Simulation summary

Calculations on Mg2SnTe4 (space group #121) with hybrid DFT (HSE06) yield a C33 of 31.57 GPa, a C44 of 16.81 GPa, a Poisson's ratio (Voigt–Reuss–Hill average) of 0.281, an aggregate compressional wave velocity VP of 2.780 km/s, a transverse wave speed cT in a polycrystalline solid of 1.533 km/s and a Debye characteristic temperature from elastic data of 153.3 K.
With r2SCAN+D3, we obtain for PbFeO(BO3) (space group #62) a C33 of 129 GPa, a C44 of 72.3 GPa and a C66 of 44.4 GPa.
With DFT-PBEsol, we obtain for In6AlP5Sb2 (space group #160) a C33 of 113.0 GPa, a C44 of 24.18 GPa, a Poisson's ratio (Voigt–Reuss–Hill average) of 0.303 and a Vickers hardness (empirical model) of 4.020 GPa.
Calculations on MgAg2Sn (space group P4/mmm) with DFT-PBEsol yield a C33 of 110.2 GPa, a C44 of 22.51 GPa, a direction-averaged Drude plasma frequency of 7.760 eV, an in-plane Drude plasma frequency of 7.494 eV, an unscreened plasma frequency along c of 8.265 eV and an orientationally averaged ρλ figure of merit of 10.32 10⁻¹⁶ Ω m².
With DFT-PBEsol, we obtain for MgCdRh8Zn4Sn2 (space group I4/mmm) (on the lattice of MgCdRh8Zn4Ge2) a C33 of 300.5 GPa, a C44 of 125.4 GPa, a Poisson's ratio (Voigt–Reuss–Hill average) of 0.325, an aggregate compressional wave velocity VP of 5.698 km/s, a transverse wave speed cT in a polycrystalline solid of 2.904 km/s and a Debye characteristic temperature from elastic data of 404.9 K.
With DFT-PBEsol, we obtain for NbWGeC3 (space group #156) a C33 of 408.1 GPa, a C44 of 43.12 GPa, a Poisson's ratio (Voigt–Reuss–Hill average) of 0.340, an aggregate compressional wave velocity VP of 6.124 km/s, a transverse wave speed cT in a polycrystalline solid of 3.015 km/s and a Debye characteristic temperature from elastic data of 430.5 K.
Calculations on NbMnIn (space group #194) with DFT (r2SCAN) yield a C33 of 215.7 GPa, a C44 of 48.51 GPa, a max. atomic spin moment ms of 3.766 Bohr magnetons, an orbital magnetic moment of the most magnetic element of 0.021 Bohr magnetons, a Poisson's ratio (Voigt–Reuss–Hill average) of 0.281 and an aggregate compressional wave velocity VP of 4.796 km/s.
Calculations on bixbyite In2O3 (space group Ia-3) with SCAN yield a C33 of 259 GPa, a C44 of 70.7 GPa and a C66 of 70.7 GPa.
Calculations on Lu3Zn4Si2 (space group P-62m) with DFT (r2SCAN) yield a C33 of 176.4 GPa, a C44 of 93.52 GPa, a Poisson's ratio (Voigt–Reuss–Hill average) of 0.203, an aggregate compressional wave velocity VP of 4.645 km/s, a transverse wave speed cT in a polycrystalline solid of 2.835 km/s and a Debye characteristic temperature from elastic data of 358.0 K.
Calculations on triclinic copper tungstate with DFT (r2SCAN) yield a C33 of 196 GPa, a C44 of 78.2 GPa and a C66 of 74.6 GPa.
Calculations on C3Si3N8 (space group #174) with DFT (r2SCAN) yield a C33 of 601.1 GPa, a C44 of 141.9 GPa, a Poisson's ratio (Voigt–Reuss–Hill average) of 0.245, a Vickers hardness (empirical model) of 26.70 GPa, an aggregate compressional wave velocity VP of 12.48 km/s and a transverse wave speed cT in a polycrystalline solid of 7.251 km/s.
Calculations on Na2SiMoN4 (space group #82) (on the lattice of Na2GeMoN4) with DFT-PBEsol yield a C33 of 106.5 GPa, a C44 of 56.81 GPa, a Poisson's ratio (Voigt–Reuss–Hill average) of 0.213, an aggregate compressional wave velocity VP of 6.168 km/s, a transverse wave speed cT in a polycrystalline solid of 3.723 km/s and a Debye characteristic temperature from elastic data of 506.5 K.
Calculations on B1 titanium carbide with hybrid DFT (HSE06) yield a C33 of 556 GPa, a C44 of 205 GPa and a C66 of 205 GPa. In experiments on it, the C44 is 175 GPa (NaCl structure).
Calculations on Ca3Cu2Cd2P4 (space group #164) (on the lattice of Ca3Cu2Zn2P4) with DFT (r2SCAN) yield a C33 of 127.1 GPa, a C44 of 53.52 GPa, a Poisson's ratio (Voigt–Reuss–Hill average) of 0.258, an aggregate compressional wave velocity VP of 5.975 km/s, a transverse wave speed cT in a polycrystalline solid of 3.415 km/s and a Debye characteristic temperature from elastic data of 425.9 K.
With DFT-PBEsol, we obtain for Sc2ZrZn6 (space group #191) a C33 of 124.5 GPa, a C44 of 60.24 GPa, a Poisson's ratio (Voigt–Reuss–Hill average) of 0.233, an aggregate compressional wave velocity VP of 5.304 km/s, a transverse wave speed cT in a polycrystalline solid of 3.131 km/s and a Debye characteristic temperature from elastic data of 404.7 K.
Calculations on CdSiN2 (space group I-42d) with DFT-PBEsol yield a C33 of 229.3 GPa, a C44 of 130.9 GPa, a Poisson's ratio (Voigt–Reuss–Hill average) of 0.292, an aggregate compressional wave velocity VP of 7.221 km/s, a transverse wave speed cT in a polycrystalline solid of 3.913 km/s and a Debye characteristic temperature from elastic data of 571.6 K.
With DFT (r2SCAN), we obtain for CdTe (space group P6422) a C33 of 75.44 GPa, a C44 of 19.95 GPa, a Poisson's ratio (Voigt–Reuss–Hill average) of 0.322, an aggregate compressional wave velocity VP of 3.325 km/s, a transverse wave speed cT in a polycrystalline solid of 1.704 km/s and a Debye characteristic temperature from elastic data of 180.6 K. Experimentally, CdTe (F-43m) has a Debye temperature of 158 K (from elastic constants, from measured elastic constants). Experimentally, CdTe (zincblende, F-43m) has a Poisson's ratio of 0.41, a longitudinal speed of sound of 3.4 km/s (300 K) and a transverse speed of sound of 1.7 km/s (300 K).
Calculations on Nb2Pt (space group #140) with hybrid DFT (HSE06) yield a C33 of 467.1 GPa, a C44 of 110.4 GPa, a Poisson's ratio (Voigt–Reuss–Hill average) of 0.304, an aggregate compressional wave velocity VP of 5.566 km/s, a transverse wave speed cT in a polycrystalline solid of 2.953 km/s and a Debye characteristic temperature from elastic data of 378.4 K.
With DFT (r2SCAN), we obtain for CrRu2Zn (space group P4/mmm) a C33 of 291.9 GPa, a C44 of 127.7 GPa and a Poisson's ratio (Voigt–Reuss–Hill average) of 0.347.
With DFT (r2SCAN), we obtain for Rb2NaAuH6 (space group #139) a C33 of 20.09 GPa, a C44 of 9.16 GPa, a Poisson's ratio (Voigt–Reuss–Hill average) of 0.213, an aggregate compressional wave velocity VP of 2.704 km/s, a transverse wave speed cT in a polycrystalline solid of 1.633 km/s and a Debye characteristic temperature from elastic data of 207.4 K.
With DFT-PBEsol, we obtain for Ta2W3Mo2 (space group #166) a C33 of 412.4 GPa, a C44 of 138.5 GPa, a Poisson's ratio (Voigt–Reuss–Hill average) of 0.305, an aggregate compressional wave velocity VP of 5.223 km/s, a transverse wave speed cT in a polycrystalline solid of 2.764 km/s and a Debye characteristic temperature from elastic data of 364.9 K.
With DFT-PBEsol, we obtain for PbNb2GaSb2 (space group #115) a C33 of 258.6 GPa, a C44 of 75.69 GPa, a Poisson's ratio (Voigt–Reuss–Hill average) of 0.233, an aggregate compressional wave velocity VP of 4.870 km/s, a transverse wave speed cT in a polycrystalline solid of 2.875 km/s and a Debye characteristic temperature from elastic data of 346.8 K.
Calculations on Hf4ZrRh (space group #123) with DFT-PBEsol yield a C33 of 142.9 GPa, a C44 of 67.93 GPa, a direction-averaged Drude plasma frequency of 4.215 eV, an in-plane Drude plasma frequency of 4.688 eV, an unscreened plasma frequency along c of 3.056 eV and an orientationally averaged ρλ figure of merit of 10.86 10⁻¹⁶ Ω m².
With hybrid DFT (HSE06), we obtain for La3Ni2Au (space group P4/mmm) a C33 of 108.9 GPa, a C44 of 8.87 GPa, a Poisson's ratio (Voigt–Reuss–Hill average) of 0.386, an aggregate compressional wave velocity VP of 3.213 km/s, a transverse wave speed cT in a polycrystalline solid of 1.383 km/s and a Debye characteristic temperature from elastic data of 161.8 K.